DFT results

[HSE06+BSE] LuAlCl6 (C2) (remark: doubtful): ground-state direct-exciton binding energy = 1.467 eV, excitation energy of the lowest-lying bright excitonic state = 4.896 eV, n at 589 nm including e–h interaction = 1.894
[HSE06+BSE] hexagonal BaFBr (No. 187), constrained to the BaFI lattice: ground-state direct-exciton binding energy = 0.685 eV, excitation energy of the lowest-lying bright excitonic state = 4.831 eV, n at 589 nm including e–h interaction = 1.875 [experimental value: unstrained BaFBr (P4/nmm): refractive index = 1.738 (powder, at 589 nm, in the basal plane, grain immersion in white light)]
[HSE06+BSE] hexagonal SnO2 (No. 182): ground-state direct-exciton binding energy = 1.159 eV, n at 589 nm including e–h interaction = 1.829 [experimental value: SnO2 (P42/mnm): exciton binding = 0.03 eV (from the exciton spectra); SnO2 (cassiterite, P42/mnm): refractive index = 1.9968 (at 589 nm, anisotropic crystal)]
[G0W0+BSE] rhombohedral C3H12InN (No. 160), under an applied pressure of 3 GPa: ground-state direct-exciton binding energy = 1.473 eV, excitation energy of the lowest-lying bright excitonic state = 5.697 eV, n at 589 nm including e–h interaction = 1.757